Crystal & Space group & Case & expt. & Theory & Result \\
\hline
rhombohedral InCu2TlCl6 & R-3, No. 148 & - & - & SCAN0 & calculated smallest direct gap 3.841 eV \\
kesterite SnZnCu2Se4 & I-4, No. 82 & at 6 gigapascals & SnZnCu2Se4 (tetragonal, I-4) at ambient pressure: band gap = 1.0 eV & evGW0@r²SCAN & calculated smallest direct gap 0.487 eV \\
rhombohedral CdCsP3O6 & R3, No. 146 & - & - & PBEsol & calculated smallest direct gap 3.275 eV \\
ZnBeTe2 & - & (010)-cut slab, t_film ≈ 8 Å, surface ∥ parent {11-20}_hex, Se replacing the outermost Te & - & mBEEF & calculated smallest direct gap 3.142 eV \\
SrCO3 & R32 & - & - & MGGAC & calculated smallest direct gap 5.694 eV \\
rhombohedral SnLa2Br2 & R-3m, No. 166 & under biaxial strain of -2% in the (0001) plane & - & HSE12 & calculated smallest direct gap 0.842 eV \\
monoclinic AlGaBP3 & Cm, No. 8 & lattice parameters set to GaAlBAs3 values & - & HSE03 & calculated smallest direct gap 1.923 eV; hole mass (harmonic mean over directions) 0.260 m_e \\
monoclinic AlLaSe2 & P2_1, No. 4 & lattice parameters set to LaGaSe2 values & - & PBEsol & calculated smallest direct gap 0.438 eV \\
orthorhombic ordered In0.4Al0.6As0.6Sb0.4 & Imm2, No. 44 & - & - & HSE06 & calculated smallest direct gap 1.035 eV \\
tetragonal ordered Cs0.5Rb0.5HCl2 & I422, No. 97 & at 0.5 gigapascals & - & DD-PBE0 & calculated smallest direct gap 8.603 eV \\
Na7TaO6 & R3 & - & - & evGW0@r²SCAN & calculated smallest direct gap 5.156 eV \\
tetragonal GeSi2 & I4_1/amd, No. 141 & uniaxial [100] strain of -1% & - & TASK & calculated smallest direct gap 0.836 eV \\
monoclinic GaMgF5 & C2/c, No. 15 & under biaxial strain of -1.2% in the (100) plane & - & evGW0@r²SCAN & calculated smallest direct gap 10.66 eV \\
orthorhombic ordered CdS0.5Te0.5 & Pmn2_1, No. 31 & - & - & HSE06 & calculated smallest direct gap 1.276 eV \\
Cu2CdHfS2Se2 & Fmm2 & - & - & MS-PBEl & calculated smallest direct gap 1.267 eV \\
tetragonal HgK2SiTe4 & I-42m, No. 121 & uniaxial [001] strain of -0.75% & - & PBE0 & calculated smallest direct gap 2.340 eV; energy relative to the unstrained cell 0.397 meV/atom; uniaxial stress, positive in tension -0.380 GPa \\
cubic GaIrFeHf & F-43m, No. 216 & - & - & HISS & calculated smallest direct gap 1.649 eV \\
monoclinic ordered RbSr0.5Ca0.5As0.5P0.5 & Pm, No. 6 & uniaxial [100] strain of -1.5% & - & PBE0 & calculated smallest direct gap 2.673 eV \\
monoclinic C6H6BFO2 & P2_1/c, No. 14 & - & - & RS-DDH & calculated smallest direct gap 6.632 eV \\
cubic GeC2N4 & Pn-3m, No. 224 & lattice parameters set to SiC2N4 values & - & HSE06 & calculated smallest direct gap 5.641 eV \\
BeCd2HgSe4 & Pmm2 & - & - & HSE12s & calculated smallest direct gap 1.397 eV \\
hexagonal LaFCl2 & P6_3/mmc, No. 194 & (0001) in-plane biaxial strain of +1.6%, no out-of-plane cell relaxation & - & LDA (VWN) & calculated smallest direct gap 3.965 eV \\
monoclinic Al2In3NP4 & Cm, No. 8 & - & - & HSE06 & calculated smallest direct gap 1.261 eV \\
monoclinic C4H3FeO4P & Cc, No. 9 & - & - & PBEsol & calculated smallest direct gap 3.373 eV \\
hexagonal Bi2Si3O9 & P6_3/m, No. 176 & - & - & GW (G0W0 from HSE06) & calculated smallest direct gap 6.059 eV \\
ZrO2 & P42/nmc & - & ZrO2 (tetragonal, P42/nmc): smallest direct gap = 5.87 eV (film, nanostructure, 5 nm layers in Al2O3 nanolaminate, Al2O3 absorption subtracted, optical transmission and reflection) & GW (G0W0 from PBEsol) & calculated smallest direct gap 5.794 eV \\
rhombohedral In2RaH6 & R3m, No. 160 & - & - & PBEsol+SOC & calculated smallest direct gap 2.032 eV \\
rocksalt SrO & - & ε = +1% along [110], all other strain components zero & SrO (Fm-3m): smallest direct gap = 5.79 eV (at X, at an unstated temperature, by optical measurements, on a single crystal) & SG4 & calculated smallest direct gap 3.229 eV \\
triclinic C2H9N5O7 & P-1, No. 2 & - & - & rev-vdW-DF2 & calculated smallest direct gap 1.835 eV \\
orthorhombic Ca2PN3 & Cmce, No. 64 & - & - & HSE06 & calculated smallest direct gap 3.924 eV; median energy of the optical transitions 9.174 eV \\
rhombohedral MgGeN2 & R-3m, No. 166 & uniaxial [11-20] strain of -0.5% & MgGeN2 (Pna21): band gap = 4.28 eV (film, optical transmittance) & HSE06@PBE & calculated smallest direct gap 4.134 eV \\
GaAl3AsSb3 & R3m & +3% uniaxial strain along [1-100], other dimensions held & - & PBEsol0 & calculated smallest direct gap 1.229 eV \\